DFT results

MgGeO3 (No. 167) / MACE-MPA-0+D3(BJ) (machine-learned potential) / average volume per atom 11.0 Å3/atom; vs experimental value: MgGeO3 (C2/c): volume 10.88 Å³/atom (293 K, diffraction)
RbCuMnF6 (I-4m2) / r²SCAN+U / calculated density 4.00 g cm⁻³ / ΔE vs. competing phases 38 meV atom⁻¹
TiO2 (No. 62) / r2SCAN / calculated direct gap Eg^dir 2.89 eV; vs experimental value: TiO2 (anatase, I41/amd): smallest direct gap 3.5 eV
Ga4MnO8 (No. 12) / r²SCAN+U / calculated density 5.43 g cm⁻³ / ΔE vs. competing phases 4 meV atom⁻¹
ZnN2O6 (No. 205) / r2SCAN / E_f -0.58 eV per atom; vs experimental value: formation enthalpy -0.55468 eV/atom (298 K)
Cd2SSe (P-4m2) / r2SCAN (remark: doubtful: it includes the strain energy of another functional's geometry) / E_f -0.76 eV per atom
CaNa6SeS3 (No. 186) / r2SCAN / calculated density 2.16 g cm⁻³ / ΔE vs. competing phases 110 meV atom⁻¹ / cohesive energy per atom 3.19 eV per atom
Ge3Se2Br2 (C2/c) / r²SCAN+rVV10 / magnetic moment 0.00 μB/atom
AlTi3 (No. 194), at 3 GPa / PBEsol (remark: without LO-TO splitting) / maximum zone-center phonon frequency (no LO-TO splitting) 336 cm-1
aragonite-type LaBO3 / PBEsol / magnetic moment 0.00 μB/atom
AuCuK4P2 (No. 12), temperature: 300 / Boltzmann equation in PET-MAD, on a structure that the potential relaxed and DFT didn't / average phonon thermal conductivity at room temperature from Boltzmann transport with an ML potential 1.00 W m-1 K-1 / lattice thermal conductivity along the most conductive direction at room temperature from the Boltzmann transport equation with a machine-learned potential 1.10 W m-1 K-1 / lowest directional lattice thermal conductivity at room temperature from the Boltzmann transport equation with a machine-learning interatomic potential 0.91 W m-1 K-1 / κph anisotropy ratio (max/min, 300 K, MLFF + BTE) 1.21 / average lattice thermal conductivity without isotope scattering at room temperature from the Boltzmann transport equation with a machine-learned interatomic potential 1.00 W m-1 K-1 / average phonon linewidth-to-frequency ratio at room temperature from the Boltzmann transport equation with a machine-learned interatomic potential 4.9 %
GdCu3S3 (R-3) / PBE / calculated density 5.85 g cm⁻³ / ΔE vs. competing phases -6 meV atom⁻¹ / cohesive energy per atom 4.22 eV per atom; vs experimental value: GdCu3S3 (monoclinic): density 5.8 g/cm³ (X-ray)
Cu2O (Pn-3m), +0.5% biaxial strain in the (001) plane / PBEsol / minimum optical phonon frequency ω_min at the Γ point (imaginary modes negative) 64.33 cm-1
ZnGeBr6 (R3), sheet, 2 layers / PBE+D3(BJ) / cleavage energy Ecl 0.21 J/m²
Cd3Se3O10 (No. 4) / r²SCAN with independent particles and HSE06's gap, at long wavelengths / IPA birefringence Δn(0) in the static limit 0.083 / zero-frequency IPA refractive index n(0) 1.86
Sn4GeSeTe4 (Cm) / PBEsol / unit cell dimension a 7.514 Å / unit-cell edge length b 4.338 Å / lattice constant c 18.03 Å
Be3CuMnTi (No. 160) / r2SCAN / calculated density 5.00 g cm⁻³ / ΔE vs. competing phases 3 meV atom⁻¹ / cohesive energy per atom 4.11 eV per atom / total density of states (TDOS) at EF 0.56 per eV per atom
V2CuSe4 (No. 227), on the lattice of CuCr2Se4 / PBEsol / maximum atom-resolved spin moment 1.499 μB
LaNa3I3Br3 (No. 146) / r²SCAN+rVV10 / calculated density 3.89 g cm⁻³ / ΔE vs. competing phases 60 meV atom⁻¹ / cohesive energy per atom 3.39 eV per atom
B1 BaTe / MACE-MPA-0 (machine-learned potential) / average volume per atom 44.4 Å3/atom; vs experimental value: volume 42.62 Å³/atom (diffraction)
La2OSeF2 (R-3m) / r²SCAN+rVV10 / largest Brillouin scattering figure of merit n⁷p²/ρv 98.0 10⁻⁹ m² s/kg / pressure coefficient of the mean refractive index 2.65 10⁻³ per GPa / largest stress-optical coefficient 8.22 per TPa / highest AO figure of merit for longitudinal acoustic waves 2.46 10⁻¹⁵ s³/kg
KH2F3 (No. 152) / HSE06 / calculated Eg 9.25 eV
Cu3BaK2As3 (No. 189) / r²SCAN+rVV10 / E_f -0.52 eV per atom
Na2H6SnO6 (No. 148), 2D sheet, 1 layer / vdW-DF-C09 / calculated lowest direct band-gap energy E_dir 3.986 eV
CsZn4SnAs2 (P4/mmm) / r2SCAN / magnetic moment 0.00 μB/atom
YNaI3 (No. 182) / r²SCAN+rVV10, for the best-conducting or the mean polarisation / photon energy at which the imaginary part of the interband dielectric function reaches 1 (highest-conductivity polarization or polarization average) 4.66 eV / lowest plasmon excitation energy (polarization-averaged or polarized along the best-conducting direction) 1.73 eV
As2Te3 (No. 12), 2D sheet, 2 layers / PBE+D3(BJ) / cleavage energy Ecl 0.61 J/m²
WSiC2 (No. 156) / PBEsol / Debye temperature ΘD from the average sound velocity 531.2 K
Ti2BiKO6 (No. 1) / r2SCAN (remark: without LO-TO splitting) / maximum zone-center phonon frequency (no LO-TO splitting) 854 cm-1
V2ZnO4 (No. 88), double counting: following, kelvin: 600 / PBEsol+DMFT at 600 K, paramagnetic / DMFT band gap in the paramagnetic phase 0.8 eV / largest screened local moment along one axis from paramagnetic DMFT 1.9 μB / maximum DMFT instantaneous local moment √⟨m_z²⟩ 2.14 μB
FeO (P2/m) / r²SCAN+U / calculated density 3.04 g cm⁻³; vs experimental value: FeO (cubic, Fm-3m): density 5700 kg/m³ (298 K)
SnAuPdSb (No. 156) / PBEsol / minimum optical phonon frequency ω_min at the Γ point (imaginary modes negative) 66.30 cm-1 / phonon contribution to the basal-plane electrical resistivity at room temperature 12.79 μΩ-cm / c-axis electron-phonon resistivity at room temperature 20.51 μΩ-cm / λ 0.502 / electron MFP at room temperature 8.389 nm